Task: estimate the DFT (r2SCAN) result for Tl4Y5Li4 (No. 87).
Answer: E_hull 9 meV per atom, atomization energy per atom 3.09 eV/atom, N(E_F) 0.35 per eV per atom, bare electronic specific heat coefficient γ 10.7 mJ/(mol K²), theoretical density 6.54 g/cc and ΔH_f (incl. SOC) -0.427 eV/atom

Q: What does DFT (r2SCAN) give for Pt9Ti2Zr (No. 123)?
A: The E_hull is 12 meV per atom, the atomization energy per atom is 6.49 eV/atom, the N(E_F) is 0.17 per eV per atom, the bare electronic specific heat coefficient γ is 4.7 mJ/(mol K²), the theoretical density is 17.37 g/cc and the ΔH_f (incl. SOC) is -0.951 eV/atom.

Task: estimate the PBEsol+DMFT result for Mo2W2Nb3 (No. 69).
Answer: Sommerfeld coefficient γ 9.002 mJ/(mol K²)

Task: estimate the PBEsol+DMFT at 600 K with a fixed double counting result for Zr5Co4Ni (P4/mmm).
Answer: magnetic-ion contribution to the states at the poorer edge of the DMFT gap (0 if there is no gap or a wide band sets it) 0.00 % and electronic heat capacity coefficient by DMFT 40.2 mJ/(mol K²)

Task: estimate the DFT (r2SCAN) result for Y2Pd2In (C2/c).
Answer: E_hull 53 meV per atom, atomization energy per atom 4.64 eV/atom, N(E_F) 0.55 per eV per atom, bare electronic specific heat coefficient γ 6.50 mJ/(mol K²) and theoretical density 7.63 g/cc

Task: estimate the DFT (PBEsol) result for Zn2MgO3 (No. 164).
Answer: entropy at 298.15 K 123.30 J/(mol K)

Task: estimate the r2SCAN+rVV10 result for Mo3VSe8 (No. 187).
Answer: E_hull 3 meV per atom, atomization energy per atom 4.49 eV/atom, N(E_F) 0.05 per eV per atom, bare electronic specific heat coefficient γ 1.3 mJ/(mol K²) and theoretical density 6.50 g/cc

Task: estimate the r2SCAN, harmonic, at constant volume result for CdAuPd2 (No. 123).
Answer: r2SCAN harmonic phonon heat capacity at 298 K 96.8 J/(mol K)

Q: What does DFT (r2SCAN) give for Ga2CoZr6 (No. 189)?
A: The S_vib at 50 K is 31.5 J/(mol K), the S_vib at 100 K is 111.6 J/(mol K), the S_vib at 200 K is 240.3 J/(mol K), the S_vib at 298 K is 324.0 J/(mol K), the S_vib at 600 K is 477.0 J/(mol K) and the S_vib at 1000 K is 591.3 J/(mol K).

Q: What does PBEsol+DMFT give for the (001) surface of MoPt6Ni5 (Immm) (5.7 Å film)?
A: The Sommerfeld coefficient γ is 62.80 mJ/(mol K²).

Task: estimate the PET-OMAD, by thermodynamic integration result for Pd2Sc5Sb (No. 140).
Answer: melting temperature from a universal interatomic potential 1146 K, ΔH_fus (uMLIP) 82.4 kJ/mol and relative volume change upon melting from a universal machine-learning interatomic potential 1.1 %

Experimentally, LuH3 (P-3c1) has a density of 8.36 g/cm³ (hexagonal).
Task: estimate the DFT (r2SCAN) result for LuH3 (P-3c1).
Answer: E_hull 0.0 meV per atom, atomization energy per atom 3.52 eV/atom, N(E_F) 0.013 per eV per atom, bare electronic specific heat coefficient γ 0.12 mJ/(mol K²) and theoretical density 8.61 g/cc

Q: What does DFT (r2SCAN) give for Cu3Zr2Sc3 (No. 71)?
A: The E_hull is 49 meV per atom, the atomization energy per atom is 4.55 eV/atom, the N(E_F) is 0.82 per eV per atom, the bare electronic specific heat coefficient γ is 15.52 mJ/(mol K²) and the theoretical density is 5.64 g/cc.

Task: estimate the DFT (r2SCAN) result for CaAgSi2 (Cmcm).
Answer: E_hull 42 meV per atom, atomization energy per atom 3.92 eV/atom, N(E_F) 0.22 per eV per atom, bare electronic specific heat coefficient γ 2.12 mJ/(mol K²) and theoretical density 4.32 g/cc

Q: What does DFT (r2SCAN) give for LaScAg2 (P4/mmm)?
A: The E_hull is 19 meV per atom, the atomization energy per atom is 3.67 eV/atom, the N(E_F) is 0.81 per eV per atom, the bare electronic specific heat coefficient γ is 7.60 mJ/(mol K²) and the theoretical density is 7.12 g/cc.

Task: estimate the DFT (r2SCAN) result for Mo2V3 (No. 166).
Answer: E_hull 0.0 meV per atom, atomization energy per atom 5.18 eV/atom, N(E_F) 0.81 per eV per atom, bare electronic specific heat coefficient γ 9.55 mJ/(mol K²) and theoretical density 8.11 g/cc

Q: What does r2SCAN, harmonic, at constant volume give for ZnY3PO3F2 (No. 166)?
A: The r2SCAN harmonic phonon heat capacity at 298 K is 211 J/(mol K).

Q: What does r2SCAN+rVV10 give for Na2CeThSe4 (P2/m)?
A: The E_hull is 38 meV per atom, the atomization energy per atom is 4.79 eV/atom, the N(E_F) is 0.57 per eV per atom, the bare electronic specific heat coefficient γ is 10.80 mJ/(mol K²), the theoretical density is 5.68 g/cc and the ΔH_f (incl. SOC) is -1.817 eV/atom.

Task: estimate the DFT (r2SCAN) result for MnCu4Sn (F-43m).
Answer: S_vib at 50 K 24.0 J/(mol K), S_vib at 100 K 78.0 J/(mol K), S_vib at 200 K 162.0 J/(mol K), S_vib at 298 K 217.8 J/(mol K), S_vib at 600 K 319.2 J/(mol K) and S_vib at 1000 K 395.4 J/(mol K)

Task: estimate the DFT (r2SCAN) result for Pd3La3Si (No. 12).
Answer: E_hull 59 meV per atom, atomization energy per atom 4.96 eV/atom, N(E_F) 0.67 per eV per atom, bare electronic specific heat coefficient γ 10.99 mJ/(mol K²) and theoretical density 7.51 g/cc

Task: estimate the DFT (r2SCAN) result for glassy Fe62B28Si10 (remark: a learned potential made the glass).
Answer: vibrational entropy S_vib at 300 K 2.65 k_B per atom and zero-point energy (ZPE) 56.4 meV per atom

Task: estimate the DFT (r2SCAN) result for AuPtZr (No. 107).
Answer: E_hull 16 meV per atom, atomization energy per atom 5.89 eV/atom, N(E_F) 0.35 per eV per atom, bare electronic specific heat coefficient γ 2.46 mJ/(mol K²), theoretical density 14.82 g/cc and ΔH_f (incl. SOC) -0.955 eV/atom

Q: What does r2SCAN+rVV10 give for Hf0.5Zr0.34Al0.16O1.33N0.4 glass (remark: a learned potential made the glass)?
A: The vibrational entropy S_vib at 300 K is 2.27 k_B per atom and the zero-point energy (ZPE) is 71.1 meV per atom.

Task: estimate the DFT (r2SCAN) result for Cu2SeS (P-4m2).
Answer: E_hull 15 meV per atom, atomization energy per atom 3.55 eV/atom, N(E_F) 0.82 per eV per atom, bare electronic specific heat coefficient γ 7.72 mJ/(mol K²) and theoretical density 5.31 g/cc

Q: What does DFT (r2SCAN) give for Pt2Ni (No. 6)?
A: The E_hull is 51 meV per atom, the atomization energy per atom is 5.41 eV/atom, the N(E_F) is 0.95 per eV per atom, the bare electronic specific heat coefficient γ is 6.72 mJ/(mol K²), the theoretical density is 17.74 g/cc and the ΔH_f (incl. SOC) is -0.065 eV/atom.

Task: estimate the PBEsol+DMFT result for Ta2NbW2Mo4 (C2/m).
Answer: Sommerfeld coefficient γ 9.999 mJ/(mol K²)

Task: estimate the r2SCAN+rVV10 result for Al2O3-BaO-La2O3-SiO2 glass (molar ratio 24.6:43.5:20.3:11.6) (remark: a learned potential made the glass).
Answer: vibrational entropy S_vib at 300 K 2.77 k_B per atom and zero-point energy (ZPE) 66.2 meV per atom

Task: estimate the DFT (r2SCAN) result for YCuSi (P63/mmc).
Answer: E_hull 0.0 meV per atom, atomization energy per atom 4.96 eV/atom, N(E_F) 0.41 per eV per atom, bare electronic specific heat coefficient γ 2.91 mJ/(mol K²) and theoretical density 5.37 g/cc

When IrGe (Pnma) is measured, the Sommerfeld coefficient is 3.52 mJ/(mol K²) (below 6 K, from the heat capacity, on a polycrystal) and the formation enthalpy is -66.21 kJ/mol (direct synthesis calorimetry).
Task: estimate the DFT (r2SCAN) result for IrGe (No. 62).
Answer: E_hull 0.0 meV per atom, atomization energy per atom 5.84 eV/atom, N(E_F) 0.51 per eV per atom, bare electronic specific heat coefficient γ 2.42 mJ/(mol K²), theoretical density 14.08 g/cc and ΔH_f (incl. SOC) -0.311 eV/atom

Q: What does PBEsol+DMFT give for NiCo5MoTa (No. 123)?
A: The Sommerfeld coefficient γ is 32.688 mJ/(mol K²).

Q: What does DFT (r2SCAN) give for Cu5Sb2 (Ibam)?
A: The E_hull is 94 meV per atom, the atomization energy per atom is 3.41 eV/atom, the N(E_F) is 0.30 per eV per atom, the bare electronic specific heat coefficient γ is 4.90 mJ/(mol K²), the theoretical density is 8.73 g/cc and the ΔH_f (incl. SOC) is 0.097 eV/atom.

When InAs (F-43m) is measured, the Grüneisen parameter is 0.54 (298 K) and the standard entropy is 75.7 J/(mol K) (single crystal, 298 K). When InAs (cubic, F-43m) is measured, the heat capacity is 47.78 J/(mol K). When InAs (zincblende, F-43m) is measured, the linear thermal expansion coefficient is 4.5 10⁻⁶/K (300 K).
Q: What does DFT (PBEsol) give for InAs (No. 136)?
A: The lowest zone-center optical phonon frequency (negative if imaginary) is 14.39 1/cm, the average linear CTE at 300 K is 4.262 ppm/°C, the Gruneisen gamma at 300 K is 0.485, the Cp (300 K) is 47.74 J/(mol K) and the entropy at 298.15 K is 79.82 J/(mol K).